{"compound": "α-GeTe", "space_group": "R3m", "system": "-3% biaxial strain in the (0001) plane", "method": "DFT (PBE)", "average volume per atom [Å³ per atom]": 27.4, "expt.": "unstrained GeTe (Fm-3m): volume = 26.81 Å³/atom (diffraction)"}
{"compound": "CdZn3Se4", "space_group": "Cm", "method": "PET-OMAD-S (machine-learned potential)", "average volume per atom [Å³ per atom]": 23.8}
{"compound": "Hf2ZrS6", "space_group": "C2/m, No. 12", "system": "2D slab, 1-layer-thick film", "method": "vdW-DF-C09", "cleavage energy Ecl [J m-2]": 0.47}
{"compound": "ThOF2", "space_group": "P6_3/mmc, No. 194", "method": "r2SCAN meta-GGA", "density [g cm⁻³]": 9.14, "decomposition energy ΔEd (compound minus competing phases) [meV per atom]": -3, "energy of cohesion [eV atom⁻¹]": 6.98, "expt.": "ThOF2 (phase not stated): density = 9.1 g/cm³"}
{"compound": "KCuTe", "space_group": "P6_3/mmc, No. 194", "method": "r2SCAN meta-GGA", "density [g cm⁻³]": 4.44, "decomposition energy ΔEd (compound minus competing phases) [meV per atom]": -15, "energy of cohesion [eV atom⁻¹]": 3.04}
{"compound": "Ir2MnAl", "space_group": "P4/mmm, No. 123", "system": "double counting: fixed, kelvin: 600", "method": "PBEsol+DMFT at 600 K with a fixed double counting, paramagnetic", "gap in the paramagnetic DMFT spectral function [eV]": 0.0, "maximum persistent local magnetic moment along one axis in the paramagnetic state (DMFT) [μ_B]": 3.8, "largest instantaneous local magnetic moment along one axis from DMFT [μ_B]": 3.90}
{"compound": "ClF3", "space_group": "P1, No. 1", "method": "r2SCAN+rVV10", "density [g cm⁻³]": 2.47, "decomposition energy ΔEd (compound minus competing phases) [meV per atom]": 39, "energy of cohesion [eV atom⁻¹]": 1.69, "expt.": "ClF3 (solid, Pnma): density = 2.53 g/cm³ (153 K)"}
{"compound": "Ti2CO", "space_group": "I41/amd", "method": "r2SCAN meta-GGA", "bulk modulus B0 [GPa]": 240}
{"compound": "TlBO3", "space_group": "R-3c, No. 167", "system": "temperature: 300", "method": "Boltzmann equation in PET-MAD (on a structure that the potential relaxed and DFT didn't)", "isotropic average of the lattice thermal conductivity κl at room temperature from MLP-based BTE calculations [W m-1 K-1]": 6.30, "maximum directional lattice thermal conductivity κ_lat at room temperature (BTE with MLIP force constants) [W m-1 K-1]": 6.90, "MLIP-BTE phonon thermal conductivity at room temperature, minimised over all directions [W m-1 K-1]": 6.00, "lattice thermal conductivity anisotropy ratio κ_max/κ_min at room temperature (BTE, machine-learned potential)": 1.14, "Tr(κL)/3 of the isotope-pure crystal at room temperature from the phonon Boltzmann equation with an ML interatomic potential [W m-1 K-1]": 6.40, "phonon ⟨Γ/ω⟩ at room temperature (MLIP, BTE) [%]": 2.0}
{"compound": "InGaSe2", "space_group": "P-3m1, No. 164", "system": "2D slab, 1-layer-thick film", "method": "PET-OMat-S+D3(BJ) (machine-learned potential)", "cleavage energy Ecl [J m-2]": 0.31}
{"compound": "BaIr6B2", "space_group": "P4/mmm, No. 123", "method": "DFT (PBE)", "net magnetic moment μ [μB/atom]": 0.00}
{"compound": "SrCl2", "space_group": "Pnnm, No. 58", "method": "PET-OMAD-S (machine-learned potential)", "bulk modulus B0 [GPa]": 29, "expt.": "SrCl2 (Fm-3m): bulk modulus = 34.3 GPa (195 K, from ultrasonic pulse-echo elastic constants)"}
{"compound": "Li2O", "space_group": "Fm-3m, No. 225", "system": "under biaxial strain of -2% in the (001) plane", "method": "HSE06@PBE", "calculated band gap [eV]": 6.70, "expt.": "unstrained Li2O (Fm-3m): band gap = 8.0 eV"}
{"compound": "GaN", "system": "under biaxial strain of -0.75% in the (0001) plane", "method": "DFT (PBEsol)", "average volume per atom [Å³ per atom]": 11.2, "expt.": "unstrained GaN (P63mc): volume = 11.52 Å³/atom (diffraction)"}
{"compound": "TcIr2PtBe2", "space_group": "P4/mmm", "method": "a learned potential, on a structure that the potential relaxed and DFT didn't", "mean atomic volume of the structure optimised with a machine-learned potential and not with DFT [Å³ per atom]": 11.89, "ΔEf with both energy and relaxation from an ML potential instead of DFT [eV atom⁻¹]": -0.537, "energy relative to competing phases from a machine-learning potential, on a geometry optimized with the potential but not with DFT [meV per atom]": 45}
{"compound": "KAgCuO4", "space_group": "C2/m, No. 12", "method": "r2SCAN meta-GGA", "average volume per atom [Å³ per atom]": 16.1}
{"compound": "Ag", "space_group": "Fm-3m", "system": "at 10 GPa", "method": "r2SCAN meta-GGA", "ρ(300 K) [μΩ·cm]": 1.3, "expt.": "Ag (Fm-3m) at ambient pressure: resistivity = 1.59 μΩ cm (DC)"}
{"compound": "MnHfF6", "space_group": "Fm-3m, No. 225", "method": "r2SCAN+U", "average volume per atom [Å³ per atom]": 17.4}
{"compound": "Co3Pd", "space_group": "Imm2, No. 44", "system": "(100) face, thickness t = 6.4 Å", "method": "DFT (PBEsol)", "vacuum work function [eV]": 4.58}
{"compound": "PdSBrCl", "space_group": "P-1, No. 2", "method": "HSE06 hybrid DFT", "calculated minimum direct band gap [eV]": 2.49}
{"compound": "Mn3FeSnSb", "space_group": "Pmm2", "method": "r2SCAN meta-GGA", "energy difference ΔE = E(AFM) − E(FM) with both states in the same structure [meV per magnetic atom]": -19.0, "Δ(E_AFM − EFM) per +1% volumetric strain [meV per magnetic atom]": -0.12, "relative volume excess of the ferromagnetic state over the antiparallel spin state [%]": -0.09, "ratio of local moment magnitudes in the ferromagnetic state to those in the antiferromagnetic state": 1.01}
{"compound": "Y3ScS2Cl4", "space_group": "P3m1, No. 156", "method": "r2SCAN+rVV10", "density [g cm⁻³]": 3.73, "decomposition energy ΔEd (compound minus competing phases) [meV per atom]": 9, "energy of cohesion [eV atom⁻¹]": 5.22, "DOS(EF) [per eV per atom]": 0.37}
{"compound": "corundum-type In2O3", "space_group": "R-3c, No. 167", "system": "[1-100], [0001] shear strain component = +3%", "method": "DFT (PBEsol)", "remark": "doubtful", "static dielectric constant ε0": 13.3}
{"compound": "AuSe2Cl", "space_group": "Cmcm, No. 63", "method": "HSE06 hybrid DFT", "calculated band gap [eV]": 0.00}
{"compound": "Bi4Cd2O7I2", "space_group": "P2_1, No. 4", "method": "G0W0 from r2SCAN (with r2SCAN's spin-orbit coupling added)", "calculated lowest direct G₀W₀ quasiparticle gap including SOC [eV]": 2.96}
{"compound": "NaTlMnI4", "space_group": "I-4, No. 82", "method": "r2SCAN meta-GGA", "E_f [eV atom⁻¹]": -0.92}
{"compound": "AlMo", "space_group": "Cmmm, No. 65", "system": "cell parameters taken from TiMo", "method": "DFT-LDA", "calculated band gap [eV]": 0.00}
{"compound": "Sr incorporated in a 20-nanometer Ga26In10N36 film", "method": "VASP (PBE+U)", "defect level (VBM = 0) [eV]": 0.7844, "capture barrier for electrons [eV]": 0.556, "log10 of the SRH recombination lifetime [s]": -3.71}
{"compound": "α-Rh2O3", "method": "r2SCAN meta-GGA", "E_f [eV atom⁻¹]": -0.89, "expt.": "Rh2O3 (phase not stated): formation enthalpy = -383 kJ/mol, or -0.7939 eV/atom (298 K)"}
{"compound": "Hg3Sb2O2F8", "space_group": "P-1, No. 2", "method": "r2SCAN+rVV10", "density [g cm⁻³]": 7.08, "decomposition energy ΔEd (compound minus competing phases) [meV per atom]": -5, "energy of cohesion [eV atom⁻¹]": 3.29}
{"compound": "Rb2Pt3Te4", "space_group": "Fddd, No. 70", "method": "HSE06 hybrid DFT", "calculated minimum direct band gap [eV]": 1.67}
{"compound": "GdNiCu2", "space_group": "R-3m", "method": "DFT (PBE)", "density [g cm⁻³]": 9.09, "decomposition energy ΔEd (compound minus competing phases) [meV per atom]": 36, "energy of cohesion [eV atom⁻¹]": 4.12, "DOS(EF) [per eV per atom]": 0.61}